DFT results

AlO8Te2V in P2_1/c by optB86b-vdW -> cell volume per atom 12.8 Å³/atom; vs measured: volume = 13.05 Å³/atom (298 K, diffraction)
C16H8F4N2 in C2/c by r2SCAN+rVV10 -> electron band mass 5.40 m_0
sodium osmium fluoride Na2OsF7 in P2_1/c by r²SCAN -> enthalpy of formation -2.38 eV atom⁻¹
C40H24N2Ni2O10 in P-1 by r2SCAN+rVV10 shifted to the HSE06 gap -> index of refraction at 589 nm for light polarized almost perpendicular to the ac-plane 1.62, n (λ = 589 nm, E at 34° to a) 1.80, index of refraction at 589 nm for light polarized 45° from the c-axis 1.89
Ga2STe2 in Cc, T = 600 K by r2SCAN+rVV10 -> κph ∥ a 0.88 W/m-K, phonon thermal conductivity along b 0.78 W/m-K, κ_lat (c axis) 1.2 W/m-K
titanium vanadium nitride Ti3VN in Pm-3m by r²SCAN -> volume-normalised absorption cross-section of a small spherical particle in water over 400–700 nm 13 μm²/μm³, volume-normalised absorption cross-section of a small spherical particle in water over 700–1350 nm 5.1 μm²/μm³
NiV2O6 in C2/c by r2SCAN+U -> ω_max 1035 cm^-1, highest long-wavelength LO phonon frequency ωLO 1034 cm^-1, phonon band center 402 cm^-1, Debye temperature from the mean lattice vibrational frequency 772 K, largest gap in the phonon spectrum 65 cm^-1, zero-point energy (ZPE) 74.8 meV atom⁻¹
CaMnB4 in Pbam by r²SCAN -> Ca-site Vzz -0.78 ×10²¹ V/m², ηQ(Ca) 0.99, magnitude of the Ca quadrupole coupling constant 0.773 MHz, maximum calcium nuclear quadrupole resonance (NQR) frequency 0.148 MHz, Mn-site Vzz 3.89 ×10²¹ V/m², ηQ(Mn) 0.21
Ni5GaAl2 intermetallic in I4/mmm by r²SCAN -> cell volume per atom 11.4 Å³/atom
copper beryllium gallium selenide CuBeGaSe3 in Cm, Cu antisite on the Ga site (CuGa), in the growth limit that most favours this defect by r2SCAN with HSE06 band edges (remark: further charges may be stable) -> defect formation energy E^f for a mid-gap Fermi level -0.36 eV
lanthanum iron iodide La2Fe2I in P6_3/mmc by r2SCAN+rVV10 -> maximum local spin magnetic moment μ_spin within a sphere 2.33 μ_B, altermagnetic stabilisation energy, min E_other − min EAM -17 meV per magnetic atom
In4AlAs5 in I-4m2 by HSE06 -> cell volume per atom 27.3 Å³/atom
Cl8H2PRb in P-1 by r²SCAN -> r2SCAN-calculated gap in the absence of spin-orbit effects 2.36 eV
sodium chromium titanium sulfide NaCrTiS4 in Cm, at 5 gigapascals by TPSSh -> net magnetization 0.43 μB per atom
barium zirconium sulfide Ba6ZrS8 in Fm-3m, holes by HSE06 + SOC -> Seebeck coefficient at 300 K and a carrier concentration of 1e+18 cm⁻³ 661 uV/K, Seebeck coefficient at 300 K and a carrier concentration of 1e+19 cm⁻³ 464 uV/K, Seebeck coefficient at 300 K and a carrier concentration of 1e+20 cm⁻³ 275 uV/K, Seebeck coefficient at 300 K and a carrier concentration of 1e+21 cm⁻³ 109 uV/K
GeMgO6Sn2 in R3 by evGW@r2SCAN -> calculated max. energy gap near EF 3.782 eV, calculated HOMO-LUMO energy gap ΔEHL 3.782 eV
FePd6Mn intermetallic in P4/mmm by PBEsol (remark: doubtful) -> magnetocrystalline anisotropy per atom (positive favours an easy axis over an easy plane) 0.012 meV atom⁻¹, magnetocrystalline anisotropy energy per unit volume (positive values favor an easy axis) 0.140 MJ/m³
neptunium nitride Np2N3 in Ia-3 by r²SCAN -> theoretical density 11.2 g/cc
C28H28Br2N2O12 in P-1 by r2SCAN+rVV10 -> enthalpy of formation -0.40 eV atom⁻¹
MgPd2Ag6 in C2/m by r²SCAN -> mean imaginary dielectric constant ε₂ due to interband transitions at wavelengths of 800 to 2500 nm 20
zirconium palladium antimonide Zr3Pd3Sb4 in I-43d, T = 600 K by r²SCAN -> 50% quantile of the κL-weighted phonon frequency distribution 36 cm^-1, 90% quantile of the κL-weighted phonon frequency distribution 117 cm^-1
In2Si5 in R-3m by PBEsol (remark: doubtful) -> electronic DOS in a window of about ±0.2 eV centered on the Fermi energy 0.364 states/eV per atom
strontium aluminum hafnium oxide Sr2Al2HfO7 in P-42_1m, (101) slab by r²SCAN -> E_surf 1.26 J/m^2
VSn2TaTe7Se in Pm, at 2 GPa by rev-vdW-DF2 -> R(589 nm) 49.35 %, real refractive index (589 nm) 2.918, optical extinction coefficient at a wavelength of 589 nm 2.774, real refractive index (193 nm) 1.145, optical extinction coefficient at a wavelength of 193 nm 2.082
Mg3ZnGa2Al3 intermetallic in P-62m by HSE06 -> frequency of the lowest Γ-point optical mode (negative values denote imaginary frequencies) 112.1 cm^-1
BaSnS2 in P21/c, (100) surface, ending in S over Sn and S, from the bulk band edges by HSE06 -> conduction band minimum below the vacuum level 3.94 eV
NiGa4 intermetallic in Im-3m by r²SCAN (remark: metallic, and in good metals electrons carry most of the heat) -> Pugh's ductility index (B/G) 2.16, compressional wave velocity 4.70 km/s, shear wave velocity 2.51 km/s, average speed of sound 2.81 km/s, T_Debye 326 K, glass limit of κ_lat 0.82 W/m-K
Cd2HgS2Se in Cmc2_1 by AMSET without the carriers' screening of phonons (r2SCAN's bands fitted to HSE06's, with spin-orbit coupling) -> μe (AMSET, 600 K) 114 cm2/V·s, AMSET-calculated power factor (PF) at 600 K, maximised over electron concentration 3.2 μW/(cm K²), AMSET thermopower at n = 10¹⁹ cm⁻³ and T = 600 K -146 uV/K, maximum n-type thermoelectric figure of merit at 600 K for an assumed κL 0.16, AMSET electron mobility along the second-best axis at 600 K 112 cm2/V·s, 1/τ_POP (electrons, pure crystal, 600 K) 106.2 per ps
sodium lithium zinc fluoride NaLi2ZnF6 in C2/c by r²SCAN -> μ_0M_s 0.10 T
C8H13ClN2O4Pd in P2_1/m by r2SCAN+rVV10 -> N-site Vzz -4.55 ×10²¹ V/m², ηQ(N) 0.08, magnitude of the N quadrupole coupling constant 2.25 MHz, maximum nitrogen nuclear quadrupole resonance (NQR) frequency 1.73 MHz, Cl-site Vzz -0.21 ×10²¹ V/m², ηQ(Cl) 0.13
Pd5AgGa3 in P63/mcm by r²SCAN -> L* value 79, redness (a*) 3, CIELAB b* 6, C* value in CIELAB color space 7
calcium rhodium phosphide Ca2Rh3P in R-3m by r²SCAN -> shear modulus μ 53 GPa, Young's modulus of elasticity 141 GPa